Q: What does r2SCAN+U+rVV10 give for Ti3PoCl7 in P3m1?
A: The Vzz at the Ti nucleus is 6.93 ×10²¹ V/m², the quadrupole asymmetry parameter for titanium is 0.19, the modulus of the titanium nuclear quadrupole coupling e²Qq/h is 41.4 MHz, the max. NQR freq. (Ti) is 8.83 MHz, the Vzz at the Po nucleus is -9.85 ×10²¹ V/m² and the quadrupole asymmetry parameter for polonium is 0.00.

Q: What does r2SCAN give for LaPtZnAl2 in P4/nmm?
A: The number of 3d electrons per zinc atom in filled states is 9.9, the occupied Zn 3d band center relative to the Fermi level is -7.36 eV, the number of 3p electrons per aluminum atom in filled states is 2.4 and the occupied Al 3p band center relative to the Fermi level is -2.80 eV.

Task: estimate the r2SCAN result for LiPr2(CN2)2F3 in C2/c.
Answer: specific heat at constant volume at 298 K 0.521 J g⁻¹ K⁻¹

Q: What does HSE06+SOC give for the In0.4375Ga0.5625P0.5Sb0.5/In0.5625Al0.4375As0.8125Sb0.1875 interface, pseudomorphic on InAs(001)?
A: The electron barrier from In0.4375Ga0.5625P0.5Sb0.5 into In0.5625Al0.4375As0.8125Sb0.1875 is -0.087 eV, the hole barrier from In0.4375Ga0.5625P0.5Sb0.5 into In0.5625Al0.4375As0.8125Sb0.1875 is 0.271 eV, the computed band gap of In0.4375Ga0.5625P0.5Sb0.5 is 0.651 eV and the computed band gap of In0.5625Al0.4375As0.8125Sb0.1875 is 0.836 eV.

Task: estimate the r2SCAN result for inverse Heusler Fe2CoGe.
Answer: volume 11.5 Å3/atom

Q: What does r2SCAN+rVV10 give for BaCe2ZnP4 in Cmcm?
A: The Vzz at the Ba nucleus is -1.20 ×10²¹ V/m², the quadrupole asymmetry parameter for barium is 0.50, the modulus of the barium nuclear quadrupole coupling e²Qq/h is 6.86 MHz, the max. NQR freq. (Ba) is 3.57 MHz, the Vzz at the Zn nucleus is 1.66 ×10²¹ V/m² and the quadrupole asymmetry parameter for zinc is 0.31.

In experiments on HfGeO4 (I41/a), the volume is 10.34 Å³/atom (diffraction).
Q: What does the RPA on the volume (on r2SCAN's orbitals) give for scheelite-type hafnium germanate?
A: The RPA atomic volume is 10.23 Å3/atom.

Task: estimate the r2SCAN result for FeNiB in Pnma.
Answer: Fe 3d projected DOS at the Fermi level (states/eV per Fe atom) 0.58, Ni 3d projected DOS at the Fermi level (states/eV per Ni atom) 0.33 and B 2p projected DOS at the Fermi level (states/eV per B atom) 0.15

Task: estimate the vdW-DF-cx result for LaAu3Al2 in P6/mmm.
Answer: density of states within about 0.2 eV of the Fermi energy 0.516 states/eV per atom, Hill-averaged shear modulus GH 43.59 GPa, Hill-averaged Young's modulus 115.6 GPa, c11 154.4 GPa, c12 76.98 GPa and c13 88.42 GPa

Task: estimate the r2SCAN result for Heusler Ni2HfAl in Fm-3m.
Answer: bare intraband plasma frequency ħω_p 4.76 eV, energy of the lowest plasmon mode 16.41 eV, fraction of incident sunlight absorbed by an opaque specimen 46 %, visible light transmittance of a 10 nm film 32 % and mean imaginary dielectric constant ε₂ due to interband transitions at wavelengths of 800 to 2500 nm 28

Q: What does r2SCAN give for Cr3NiB3 in Cmcm?
A: The Cr 3d projected DOS at the Fermi level (states/eV per Cr atom) is 0.80, the Ni 3d projected DOS at the Fermi level (states/eV per Ni atom) is 0.28 and the B 2p projected DOS at the Fermi level (states/eV per B atom) is 0.093.

Q: What does r2SCAN+rVV10 give for Rb(NH3)2Se in C2/c?
A: The volume is 13.1 Å3/atom.